First-principles data

Calculations on tetragonal Al4 Ba1 Co1 Si2 (space group P4/mmm, tetragonal) with r²SCAN yield a number of electrons in occupied 5p states per Ba atom of 5.9, a band center ε_5p − EF of occupied Ba states of -13.21 eV, a number of electrons in occupied 3d states per Co atom of 8.1, a band center ε_3d − EF of occupied Co states of -1.46 eV, a number of electrons in occupied 3p states per Al atom of 2.1 and a band center ε_3p − EF of occupied Al states of -3.72 eV.
Calculations on trigonal Ga1 In1 N2 (space group P3m1, trigonal) with PET-OMAD-S (machine-learned potential) yield a lowest ω_opt(Γ) (< 0 if imaginary) of 101.0 cm^-1.
With r²SCAN, we obtain for orthorhombic Cu1 O2 Rb1 (space group Cmcm, orthorhombic) a C11 of 30.2 GPa, a C12 of 28.8 GPa, a C13 of 15.6 GPa, a C22 of 70.0 GPa, a C23 of 23.9 GPa and a C33 of 183 GPa.
With r²SCAN, we obtain for a (1 0 0) slab of tetragonal Al1 Au4 La2 Zn3 (space group P4̄m2, tetragonal) (LaAu₂Zn₂-terminated, with LaAu₂ZnAl beneath) a vacuum work function of 3.90 eV.
Calculations on hexagonal Bi1 Mg7 (space group P6̄m2, hexagonal) with r²SCAN yield an unscreened Drude plasma energy of 5.18 eV, a minimum unscreened plasma energy over polarizations of 4.65 eV, a lowest-energy plasmon of 11.39 eV, a LSPR quality factor −ε′/ε″ (λ = 633 nm) of 1.2, an absorptance averaged over the solar spectrum in the opaque limit of 19 % and a visible transmittance T_vis at a film thickness of 10 nm of 16 %.
With r²SCAN, we obtain for monoclinic Ga2 Ni3 Pt4 (space group C2/m, monoclinic) a C11 of 285 GPa, a C12 of 196 GPa, a C13 of 167 GPa, a C22 of 288 GPa, a C23 of 170 GPa and a C33 of 302 GPa.
Calculations on orthorhombic C1 Ca3 Se1 Si2 (space group Cmmm, orthorhombic) with HSE yield an average volume per atom of 27.7 Å^3/atom.
Calculations on SrThBr6 (space group Pmma) with r²SCAN+rVV10 yield a ratio of bulk to shear moduli (K/G) of 2.29, a longitudinal sound velocity vL of 2.86 km s⁻¹, a S-wave velocity VS of 1.50 km s⁻¹, an average sound velocity of 1.68 km s⁻¹, a θ_Debye of 161 K and a κL,min of 0.34 W m⁻¹ K⁻¹.
With r²SCAN, we obtain for Re7B3 (space group P63mc) (remark: metallic, and in good metals electrons carry most of the heat) a ratio of bulk to shear moduli (K/G) of 2.51, a longitudinal sound velocity vL of 5.65 km s⁻¹, a S-wave velocity VS of 2.88 km s⁻¹, an average sound velocity of 3.23 km s⁻¹, a θ_Debye of 421 K and a κL,min of 1.2 W m⁻¹ K⁻¹. In experiments on it, the Debye temperature is 440 K (hexagonal Th7Fe3-type, noncentrosymmetric, calorimetric, heat capacity).
With PET-OMat-S (machine-learned potential), we obtain for tetragonal Cu1 Ni2 Sn1 (space group P4/mmm, tetragonal) an average volume per atom of 13.3 Å^3/atom. In the lab, Cu1 Ni2 Sn1 (Fm-3m) shows a volume of 13.05 Å³/atom (diffraction).
Calculations on P-31c Ti6O(0001) on F-43m BN(111)A, fit 2 with r²SCAN+rVV10 yield a minimum distance across the interface d_min of 1.87 angstrom.
Calculations on YBO3 (space group Pnma) with r²SCAN shifted to the HSE06 gap yield a refractive index along the a axis at 589 nm of 1.74, a refractive index n along [010] at λ = 589 nm of 1.79 and a refractive index at 589 nm for light polarized along c of 1.75.
Calculations on rhombohedral F3 Fr1 Pb1 (space group R3c, rhombohedral) with r²SCAN yield an in-plane (ab) electron effective mass of 0.92 m_e and an effective mass of electrons along the crystallographic c axis of 0.65 m_e.
With MACE-MPA-0 (machine-learned potential), we obtain for orthorhombic Cu2 V1 (space group Immm, orthorhombic) a lowest ω_opt(Γ) (< 0 if imaginary) of 135.0 cm^-1.
With HSE, we obtain for monoclinic Fr1 Mn4 O8 (space group C2/m, monoclinic) a calculated Eg^dir of 1.77 eV.
With r²SCAN, we obtain for Pd6AuTe (space group Fm-3m) an ε″ (interband, 3 eV) of 14 and an ε″ (interband, 5 eV) of 4.7.
With r²SCAN, we obtain for a (011̄1) slab of trigonal C1 Hf1 Ta1 (space group P3m1, trigonal) a specific surface energy of 2.15 J/m^2.
With r²SCAN+rVV10 with HSE06 band edges, we obtain for 1L-h-BN in contact with Td-WTe₂ an n-type SBH of 3.435 eV and a p-type SBH of 2.185 eV.
Calculations on a (2 1 0) slab of tetragonal Co1 Fe1 N1 (space group P4mm, tetragonal) with r²SCAN yield a specific surface energy of 1.44 J/m^2.
With r²SCAN+rVV10 with HSE06 band edges, we obtain for oxygen at the sulfur position (OS) in triclinic Nb2 S9 (space group P1̄, triclinic) (Wyckoff 2i, x = 0.44, y = 0.74, z = 0.89, growth conditions giving the defect its lowest formation energy) (remark: further charges may be stable) a formation energy with the Fermi level at midgap of 1.62 eV.
With r²SCAN, we obtain for monoclinic Co1 Ga1 La3 (space group C2/m, monoclinic) a calculated band gap of 0.00 eV.
Calculations on B3 beryllium selenide with B3LYP yield a unit cell dimension a of 5.203 angstrom. Experimentally, it has a = 5.11 Å (zincblende).
Calculations on tetragonal Cu4 Fe1 Zn5 (space group P4/mmm, tetragonal) with r²SCAN yield a d ln μ/d ln V of the magnetic moment μ of 0.58 and a B of 133 GPa.
With r²SCAN+rVV10, we obtain for cubic Cu3 Na1 Te4 Ti1 (space group P4̄3m, cubic) a number of electrons in occupied 5p states per Te atom of 4.7 and a DOS-weighted average of E − E_VBM over occupied Te 5p states of -2.89 eV.